At the r²SCAN level, Zn2AuAg3Mg3 in P-62m, no. 189 shows a hull distance of 66 meV/atom, a cohesive energy per atom of 2.43 eV atom⁻¹, a density of states at the Fermi level of 0.25 per eV per atom, a Sommerfeld parameter γ from the bare DOS at EF of 5.31 mJ/(mol K²), a ρ_calc of 7.80 g/cm3 and a formation energy with SOC of -0.199 eV atom⁻¹.

At the r²SCAN level, CuGe3P4 in Pmn2_1, no. 31 shows a hull distance of 62 meV/atom, a cohesive energy per atom of 3.69 eV atom⁻¹, a density of states at the Fermi level of 0.13 per eV per atom, a Sommerfeld parameter γ from the bare DOS at EF of 2.40 mJ/(mol K²) and a ρ_calc of 4.32 g/cm3.

According to r2SCAN+rVV10, Ba5Se4S in Immm has a phonon entropy at 50 K of 71 J/(mol K), a phonon entropy at 100 K of 189 J/(mol K), a phonon entropy at 200 K of 344 J/(mol K), a phonon entropy at 298 K of 440 J/(mol K), a phonon entropy at 600 K of 612 J/(mol K) and a phonon entropy at 1000 K of 739 J/(mol K).

According to r²SCAN, GaY4CSb in Cmcm, no. 63 has a hull distance of 28 meV/atom, a cohesive energy per atom of 5.02 eV atom⁻¹, a density of states at the Fermi level of 0.12 per eV per atom, a Sommerfeld parameter γ from the bare DOS at EF of 1.96 mJ/(mol K²), a ρ_calc of 5.28 g/cm3 and a formation energy with SOC of -0.809 eV atom⁻¹.

At the PBEsol+DMFT level, ordered CoAl0.75Ga1.25 in P-43m, no. 215 shows a Sommerfeld constant of 6.618 mJ/(mol K²).

According to a learned potential, harmonic, on a structure that the potential relaxed and DFT didn't, Sc9Ta3Mo8Ge4Si12 in Pm (element: Ge) has an edge ratio ν_high/ν_low of the lowest-lying vibrational band gap predicted by an ML potential (1 for a gapless spectrum) of 1.03, an EZP (ML potential) of 46.0 meV/atom, a vibrational entropy at 298 K by a learned potential of 868 J/(mol K), an average vibrational frequency of Ge from a machine-learning potential of 218 cm⁻¹ and a MLIP-predicted per-axis RMS thermal displacement of Ge atoms at 298 K of 0.060 angstrom.

According to PBEsol+DMFT, In6Ti in Fm-3m, no. 225 (on the lattice of ZrIn6) has a Sommerfeld constant of 12.586 mJ/(mol K²).

At the r²SCAN level, Pt5Fe in C2/m, no. 12 shows a hull distance of 39 meV/atom, a cohesive energy per atom of 5.70 eV atom⁻¹, a density of states at the Fermi level of 0.75 per eV per atom, a Sommerfeld parameter γ from the bare DOS at EF of 10.56 mJ/(mol K²), a ρ_calc of 19.13 g/cm3 and a formation energy with SOC of -0.172 eV atom⁻¹.

At the r²SCAN level, GaIr2Ba3 in P2_1/c, no. 14 shows a hull distance of 29 meV/atom, a cohesive energy per atom of 4.25 eV atom⁻¹, a density of states at the Fermi level of 0.50 per eV per atom, a Sommerfeld parameter γ from the bare DOS at EF of 7.02 mJ/(mol K²), a ρ_calc of 7.43 g/cm3 and a formation energy with SOC of -0.371 eV atom⁻¹.

According to r²SCAN, Np2PdKS4 in Cmcm, no. 63 has a hull distance of 15 meV/atom, a cohesive energy per atom of 4.91 eV atom⁻¹, a density of states at the Fermi level of 0.23 per eV per atom, a Sommerfeld parameter γ from the bare DOS at EF of 4.40 mJ/(mol K²), a ρ_calc of 6.46 g/cm3 and a formation energy with SOC of -1.692 eV atom⁻¹.

At the r²SCAN level, SnPd2Ba in Pmmn, no. 59 shows a hull distance of 0.0 meV/atom, a cohesive energy per atom of 4.13 eV atom⁻¹, a density of states at the Fermi level of 0.63 per eV per atom, a Sommerfeld parameter γ from the bare DOS at EF of 5.92 mJ/(mol K²), a ρ_calc of 7.50 g/cm3 and a formation energy with SOC of -0.752 eV atom⁻¹.

According to r2SCAN+rVV10, amorphous Zr61Nb39 oxide (remark: a learned potential made the glass) has a S_vib at room temperature of 2.25 k_B per atom and a zero-point vibrational energy (ZPVE) of 70.2 meV/atom.

At the r2SCAN+rVV10 level, PaLaRb2S4 in P2/m, no. 10 shows a hull distance of 44 meV/atom, a cohesive energy per atom of 5.07 eV atom⁻¹, a density of states at the Fermi level of 0.41 per eV per atom, a Sommerfeld parameter γ from the bare DOS at EF of 7.68 mJ/(mol K²), a ρ_calc of 4.79 g/cm3 and a formation energy with SOC of -1.929 eV atom⁻¹.

At the r²SCAN level, Ca2Ir2Ge2B in C2/m shows a hull distance of 0.0 meV/atom, a cohesive energy per atom of 5.41 eV atom⁻¹, a density of states at the Fermi level of 0.25 per eV per atom, a Sommerfeld parameter γ from the bare DOS at EF of 4.06 mJ/(mol K²), a ρ_calc of 7.92 g/cm3 and a formation energy with SOC of -0.773 eV atom⁻¹.

According to r²SCAN, Pd7As in Fm-3m, no. 225 has a hull distance of 90 meV/atom, a cohesive energy per atom of 4.06 eV atom⁻¹, a density of states at the Fermi level of 1.27 per eV per atom, a Sommerfeld parameter γ from the bare DOS at EF of 23.92 mJ/(mol K²) and a ρ_calc of 11.37 g/cm3.

At the r²SCAN level, Cr4Mo2Ge3C3 in C2/c, no. 15 shows a hull distance of 41 meV/atom, a cohesive energy per atom of 5.02 eV atom⁻¹, a density of states at the Fermi level of 0.56 per eV per atom, a Sommerfeld parameter γ from the bare DOS at EF of 15.8 mJ/(mol K²) and a ρ_calc of 7.29 g/cm3.

At the PBEsol+DMFT level, CrTa5 in P4/mmm, no. 123 shows a Sommerfeld constant of 20.226 mJ/(mol K²).

At the r²SCAN level, WNb6Ta2 in P-1, no. 2 shows a hull distance of 22 meV/atom, a cohesive energy per atom of 6.95 eV atom⁻¹, a density of states at the Fermi level of 1.17 per eV per atom, a Sommerfeld parameter γ from the bare DOS at EF of 24.84 mJ/(mol K²), a ρ_calc of 11.48 g/cm3 and a formation energy with SOC of -0.003 eV atom⁻¹.

According to a learned potential, harmonic, on a structure that the potential relaxed and DFT didn't, CsClO4 in F-43m, no. 216 has an edge ratio ν_high/ν_low of the lowest-lying vibrational band gap predicted by an ML potential (1 for a gapless spectrum) of 4.31, an EZP (ML potential) of 81.0 meV/atom and a vibrational entropy at 298 K by a learned potential of 172.2 J/(mol K). Measurements on CsClO4 (Pnma) find a standard entropy of 175.1 J/(mol K) (298.15 K, evaluated compilation).

At the r²SCAN level, SnVY in P4/nmm, no. 129 shows a hull distance of 112 meV/atom, a cohesive energy per atom of 4.48 eV atom⁻¹, a density of states at the Fermi level of 0.93 per eV per atom, a Sommerfeld parameter γ from the bare DOS at EF of 6.54 mJ/(mol K²), a ρ_calc of 6.12 g/cm3 and a formation energy with SOC of -0.464 eV atom⁻¹.

According to r²SCAN, Y3CBi in P4/mbm, no. 127 has a hull distance of 19 meV/atom, a cohesive energy per atom of 5.14 eV atom⁻¹, a density of states at the Fermi level of 0.61 per eV per atom, a Sommerfeld parameter γ from the bare DOS at EF of 7.15 mJ/(mol K²), a ρ_calc of 6.82 g/cm3 and a formation energy with SOC of -0.664 eV atom⁻¹.

At the r²SCAN level, Zn2Au4La3 in Amm2, no. 38 shows a hull distance of 36 meV/atom, a cohesive energy per atom of 3.92 eV atom⁻¹, a density of states at the Fermi level of 0.64 per eV per atom, a Sommerfeld parameter γ from the bare DOS at EF of 13.59 mJ/(mol K²), a ρ_calc of 10.54 g/cm3 and a formation energy with SOC of -0.782 eV atom⁻¹.

According to PBEsol+DMFT, AlZr2Ti in I4/mmm, no. 139 has a Sommerfeld constant of 9.412 mJ/(mol K²).

According to r²SCAN, Ni5Y2B4 in C2/m, no. 12 has a hull distance of 28 meV/atom, a cohesive energy per atom of 5.65 eV atom⁻¹, a density of states at the Fermi level of 0.45 per eV per atom, a Sommerfeld parameter γ from the bare DOS at EF of 11.7 mJ/(mol K²) and a ρ_calc of 6.59 g/cm3.

According to r²SCAN, Cu5Te2S2 in C2/m, no. 12 has a hull distance of 43 meV/atom, a cohesive energy per atom of 3.47 eV atom⁻¹, a density of states at the Fermi level of 0.41 per eV per atom, a Sommerfeld parameter γ from the bare DOS at EF of 8.64 mJ/(mol K²), a ρ_calc of 6.02 g/cm3 and a formation energy with SOC of -0.145 eV atom⁻¹.

According to r2SCAN+rVV10, Ge4TeSe3 in R3m has a heat capacity at constant volume (50 K) of 92.0 J/(mol K), a heat capacity at constant volume (100 K) of 156.0 J/(mol K), a heat capacity at constant volume (200 K) of 187.2 J/(mol K), a heat capacity at constant volume (298 K) of 193.6 J/(mol K), a heat capacity at constant volume (600 K) of 198.4 J/(mol K) and a heat capacity at constant volume (1000 K) of 199.2 J/(mol K).

At the r2SCAN, harmonic, at constant volume level, MgN2 in R-3m shows a harmonic heat capacity CV at 298 K (r2SCAN) of 53.7 J/(mol K).

According to r2SCAN+rVV10, Cd2ZnSe2S in Cmc21 has a phonon entropy at 50 K of 39.6 J/(mol K), a phonon entropy at 100 K of 93.6 J/(mol K), a phonon entropy at 200 K of 175.8 J/(mol K), a phonon entropy at 298 K of 231.0 J/(mol K), a phonon entropy at 600 K of 332.4 J/(mol K) and a phonon entropy at 1000 K of 408.0 J/(mol K).

At the PBEsol+DMFT level, Ni3Sb2 in Ibam, no. 72 shows a Sommerfeld constant of 6.765 mJ/(mol K²).

According to r²SCAN, Al4Ta in I4/m, no. 87 has a hull distance of 106 meV/atom, a cohesive energy per atom of 4.65 eV atom⁻¹, a density of states at the Fermi level of 0.54 per eV per atom, a Sommerfeld parameter γ from the bare DOS at EF of 6.35 mJ/(mol K²), a ρ_calc of 6.00 g/cm3 and a formation energy with SOC of -0.188 eV atom⁻¹.

At the r2SCAN, quasi-harmonic to first order, at constant pressure, with the electrons' part, if any level, monoclinic ZrO2 in P21/c shows a heat capacity at constant pressure at room temperature (r2SCAN) of 57.0 J/(mol K). Measurements on it find a heat capacity of 13.43 cal/(mol K) (monoclinic, 298 K).

According to r²SCAN, Al3V12Ge in Pmmm, no. 47 has a hull distance of 78 meV/atom, a cohesive energy per atom of 4.65 eV atom⁻¹, a density of states at the Fermi level of 1.06 per eV per atom, a Sommerfeld parameter γ from the bare DOS at EF of 40.0 mJ/(mol K²) and a ρ_calc of 5.75 g/cm3.